Computed values

Task: estimate the r²SCAN result for NaCaCd₄ (space group F-43m).
Answer: energy of formation -0.2 eV per atom

Task: estimate the GGA-PBE result for NaCl-type ZrS.
Answer: energy of formation -1.4 eV per atom

Q: What does r2SCAN+rVV10 give for RbCu₂I₃ (space group Pnma)?
A: The energy of formation is -0.7 eV per atom.

Q: What does r²SCAN give for Y₂ThH₉ (space group Immm)?
A: The energy of formation is -0.6 eV per atom.

Task: estimate the GGA-PBEsol result for SrCaAl2Ge2 (space group P-6m2).
Answer: energy of formation -0.5 eV per atom

Task: estimate the r²SCAN result for HfGeTe (space group P4/nmm).
Answer: energy of formation -0.8 eV per atom

Q: What does r²SCAN give for TaMo3N4 (space group P-6m2)?
A: The energy of formation is -0.7 eV per atom.

Q: What does r²SCAN give for BaPd4Ge4 (space group I4/m)?
A: The energy of formation is -0.5 eV per atom.

Q: What does r2SCAN+rVV10 give for LaAsSe (space group P2₁/m)?
A: The energy of formation is -1.8 eV per atom.

Task: estimate the r2SCAN+rVV10 result for half-Heusler LiMgBi.
Answer: energy of formation -0.3 eV per atom

Task: estimate the r²SCAN result for KZnP (space group P6₃/mmc).
Answer: energy of formation -0.6 eV per atom

Task: estimate the PET-OMat-S (machine-learned potential) result for Hf₂ZrCN₂ (space group P3m1).
Answer: energy of formation -1.6 eV per atom

Experiment gives HfSiO4 (I41/amd) a formation enthalpy of -2050 kJ/mol (powder, 298 K, drop solution calorimetry).
Q: What does MACE-MPA-0 (machine-learned potential) give for HfSiO₄ (space group I-4m2)?
A: The energy of formation is -3.1 eV per atom.

Q: What does HSE give for Li4LuTaO6 (space group Imm2)?
A: The energy of formation is -2.7 eV per atom.

Task: estimate the r2SCAN+rVV10 result for ZrGeC₂ (space group P3m1) (remark: doubtful: it includes the strain energy of another functional's geometry).
Answer: energy of formation 0.1 eV per atom

Task: estimate the r²SCAN result for KBi2 (space group Fd-3m).
Answer: energy of formation -0.4 eV per atom